Computed values

rhombohedral tricalcium silicate in R3m
functional: DFT-r2SCAN
remark: signs depend on the cell's orientation
electrooptic constant r33: 1.86 pm/V
electrooptic constant r13: -1.16 pm/V
electrooptic constant r51: -0.82 pm/V
electrooptic constant r22: -0.52 pm/V

delafossite PdCoO2, at 7.5 GPa
functional: r²SCAN+rVV10
remark: doubtful
Drude plasma energy ħω_p along the c axis: 0.236 eV
experimental value: PdCoO2 (R-3m) at ambient pressure: plasma energy = 0.285 eV (single crystal, along c, 295 K, polarized reflectance)